{"compound": "rock-salt BaS", "space_group": "Fm-3m", "method": "PBEsol", "mh* (harmonic average over directions) [m0]": 0.557, "arithmetic mean of the Voigt and Reuss shear moduli [GPa]": 26.01, "VRH Young's modulus [GPa]": 65.79, "elastic stiffness c11 [GPa]": 104.7, "elastic stiffness c12 [GPa]": 17.66}
{"compound": "vacancy-ordered double perovskite cesium tellurium chloride", "method": "WC", "remark": "doubtful: it includes the strain energy of another functional's geometry", "enthalpy of formation [eV per atom]": -1.38}
{"compound": "LiIrPtZn", "space_group": "I4/mmm", "method": "r2SCAN+rVV10", "enthalpy of formation [eV per atom]": -0.29}
{"compound": "orthorhombic CeRh2Al5", "space_group": "Immm", "method": "PBE", "maximum local magnetic moment [μ_B]": 0.66, "volume magnetization μ0M [T]": 0.06, "Fermi-level spin polarization magnitude [%]": 41, "energy gain of the FM state over the most stable alternative spin configuration [meV per magnetic atom]": 1}
{"compound": "zinc-blende gallium arsenide", "system": "uniaxially strained by +3% along [001]", "method": "GW (G0W0@PBEsol)", "theoretical band gap [eV]": 1.00, "experiment": "unstrained GaAs (sphalerite, F-43m): band gap = 1.43 eV (at Γ)"}
{"compound": "rhombohedral CaThN2", "space_group": "R-3m", "method": "r2SCAN", "crystallographic density Dx [g cm⁻³]": 7.40, "energy above the convex hull of competing phases [meV atom⁻¹]": 14, "cohesive energy per atom [eV per atom]": 6.03}
{"compound": "trigonal CaMg2As2", "space_group": "P-3m1", "system": "pressurized to 2 GPa", "method": "PBEsol", "unit cell dimension a [angstrom]": 4.294, "c lattice constant [angstrom]": 6.937, "crystallographic density Dx [g cm⁻³]": 3.576, "mean nearest-neighbour distance [angstrom]": 2.694, "smallest first-neighbour distance of arsenic [angstrom]": 2.616, "longest As bond length in the first coordination shell [angstrom]": 3.005, "experiment": "CaMg2As2 (Al2CaSi2 type, P-3m1) at ambient pressure: density = 3.4 g/cm³ (X-ray density); CaMg2As2 (P-3m1) at ambient pressure: a = 4.34, c = 7.13 Å (diffraction)"}
{"compound": "CdI2-type rhodium ditelluride", "method": "r2SCAN+rVV10", "flat-surface solar absorptance [%]": 41, "plasmonic FOM (−Re ε/Im ε) at 633 nm": 0.00, "optical reflectance for 633 nm light [%]": 55, "luminous transmittance in daylight (10 nm film) [%]": 22, "reflectance difference between polarizations at 633 nm [points]": 10, "avg. imaginary dielectric constant from band-to-band transitions (800–2500 nm)": 21.4}
{"compound": "tetragonal BeZnS2", "space_group": "P-4m2", "method": "PET-OMat-S (machine-learned potential)", "remark": "without LO-TO splitting", "highest optical phonon frequency at Γ [cm^-1]": 551}
{"compound": "tetragonal Sc2GaN3", "space_group": "I4/mmm", "method": "PET-OMAD-S (machine-learned potential)", "bulk modulus B [GPa]": 204}
{"compound": "(100)-oriented tetragonal BaSrF4 surface", "space_group": "P4/nmm", "system": "8.4 Å thick film", "method": "HSE06@PBE", "conduction band minimum below the vacuum level [eV]": 0.78}
{"compound": "(110)-oriented β-tin surface", "space_group": "I41/amd", "system": "16.5 Å thick film", "method": "LDA", "remark": "doubtful: the k-mesh, or the interpolation on it, may be too coarse", "near-Fermi-level density of states (DOS, window half-width ≈ 0.2 eV) [states/eV per atom]": 0.575}
{"compound": "monoclinic NaCaVF5", "space_group": "Cc", "method": "r2SCAN+U", "theoretical minimum direct band gap [eV]": 2.43}
{"compound": "orthorhombic InTa2Se4", "space_group": "Imm2", "method": "r2SCAN+rVV10", "volume [Å^3/atom]": 24.4}
{"compound": "orthorhombic AlMoBr8", "space_group": "Cmcm", "method": "r2SCAN+U+rVV10", "remark": "the magnetic order is undecided", "maximum local magnetic moment [μ_B]": 1.07, "volume magnetization μ0M [T]": 0.00, "energy gain of the FM state over the most stable alternative spin configuration [meV per magnetic atom]": -1}
{"compound": "Rb2VCl4", "space_group": "I4/mmm", "method": "r2SCAN+U", "volume [Å^3/atom]": 28.9}
{"compound": "orthorhombic ThAu", "space_group": "Cmcm", "method": "r2SCAN", "volume [Å^3/atom]": 26.1}
{"compound": "face-centered cubic silver", "method": "r2SCAN", "volume [Å^3/atom]": 17.3, "experiment": "volume = 17.06 Å³/atom (diffraction)"}
{"compound": "TiHfC2", "space_group": "P4/mmm", "method": "r2SCAN", "near-Fermi-level density of states (DOS, window half-width ≈ 0.2 eV) [states/eV per atom]": 0.128, "arithmetic mean of the Voigt and Reuss shear moduli [GPa]": 188.9, "VRH Young's modulus [GPa]": 451.8, "elastic stiffness c11 [GPa]": 498.0, "elastic stiffness c12 [GPa]": 130.3, "elastic stiffness c13 [GPa]": 111.8}
{"compound": "monoclinic LiNi2H3", "space_group": "C2/m", "method": "r2SCAN", "enthalpy of formation [eV per atom]": -0.17}
{"compound": "(11-20)-oriented delafossite copper gallium oxide surface", "space_group": "R-3m", "system": "8.9 Å thick film", "method": "optB88-vdW", "theoretical band gap [eV]": 0.58, "experiment": "bulk CuGaO2 (R-3m): band gap = 2.55 eV (powder, optical absorption)"}
{"compound": "Ca3SnS4", "space_group": "Pm-3m", "method": "r2SCAN", "CBM effective mass [m0]": 0.24}
{"compound": "ZrO2: monoclinic ZrO2 with 1 H added, in charge state +1, structure fd11f9", "method": "PBEsol", "relative energy (starting structure = 0) [eV]": -0.54}
{"compound": "monoclinic NaCa5Fe4O10", "space_group": "C2", "method": "r2SCAN+U", "crystallographic density Dx [g cm⁻³]": 4.21, "energy above the convex hull of competing phases [meV atom⁻¹]": 51}